Computed values

PET-MAD-S 1.6 (machine-learned potential) run on Zn2TeS in P-4m2, tetragonal finished: mean lattice thermal conductivity at 300 K = 13.99 W/(m K), lattice thermal conductivity across the c axis at 300 K = 15.07 W/(m K), lattice thermal conductivity along the c axis at 300 K = 11.82 W/(m K), mean lattice thermal conductivity at 300 K with a single isotope of each element = 14.76 W/(m K)
PET-OMat-S+D3(BJ) (machine-learned potential) run on half-Heusler ScNiSb in F-43m, cubic, -1.2% uniaxial deformation along [001] finished: mean lattice thermal conductivity at 300 K = 15.97 W/(m K), lattice thermal conductivity across the c axis at 300 K = 15.77 W/(m K), lattice thermal conductivity along the c axis at 300 K = 16.38 W/(m K), mean lattice thermal conductivity at 300 K with a single isotope of each element = 16.54 W/(m K); vs experiment: unstrained ScNiSb (F-43m): thermal conductivity = 8.1 W/(m K) (295 K, measured total)
PET-OMAD-S+D3(BJ) (machine-learned potential) run on zinc-blende GaAs in F-43m, +3% uniaxial strain along [001] finished: mean lattice thermal conductivity at 300 K = 33.06 W/(m K), lattice thermal conductivity across the c axis at 300 K = 32.43 W/(m K), lattice thermal conductivity along the c axis at 300 K = 34.33 W/(m K), mean lattice thermal conductivity at 300 K with a single isotope of each element = 33.68 W/(m K); vs experiment: unstrained GaAs (F-43m): thermal conductivity = 46 W/(m K) (300 K), thermal conductivity = 45 W/(m K) (300 K), thermal conductivity = 46 W/(m K) (typical value)
PET-OMat-S (machine-learned potential) run on antifluorite lithium sulfide in Fm-3m, cubic finished: mean lattice thermal conductivity at 300 K = 11.45 W/(m K), mean lattice thermal conductivity at 300 K with a single isotope of each element = 11.92 W/(m K)
PET-OMat-S+D3(BJ) (machine-learned potential) run on delafossite CuAlO2 in R-3m, at 16 GPa finished: mean lattice thermal conductivity at 300 K = 80.88 W/(m K), lattice thermal conductivity across the c axis at 300 K = 81.31 W/(m K), lattice thermal conductivity along the c axis at 300 K = 80.01 W/(m K), mean lattice thermal conductivity at 300 K with a single isotope of each element = 82.32 W/(m K); vs experiment: CuAlO2 (delafossite, R-3m) at ambient pressure: thermal conductivity = 3.5 W/(m K) (298 K, bulk material)
PET-OMat-S (machine-learned potential) run on marcasite-type iron diselenide, +1% uniaxial deformation along [001] finished: mean lattice thermal conductivity at 300 K = 25.54 W/(m K), mean lattice thermal conductivity at 300 K with a single isotope of each element = 30.58 W/(m K); vs experiment: unstrained FeSe2 (Pnnm): thermal conductivity = 7.96 W/(m K) (polycrystal, 99.7% dense, 300 K, less the electrons' part, laser flash)
DFT (PBEsol) run on CdTe (cadmium telluride), +0.75% biaxial strain parallel to (111) finished: mean lattice thermal conductivity at 300 K = 6.423 W/(m K), lattice thermal conductivity across the c axis at 300 K = 6.351 W/(m K), lattice thermal conductivity along the c axis at 300 K = 6.568 W/(m K), mean lattice thermal conductivity at 300 K with a single isotope of each element = 6.566 W/(m K); vs experiment: unstrained CdTe (F-43m): thermal conductivity = 7.5 W/(m K) (300 K), thermal conductivity = 6.2 W/(m K)
DFT (PBEsol) run on LiF (lithium fluoride) finished: mean lattice thermal conductivity at 300 K = 14.33 W/(m K), mean lattice thermal conductivity at 300 K with a single isotope of each element = 14.42 W/(m K); vs experiment: thermal conductivity = 10 W/(m K) (single crystal, 273 K)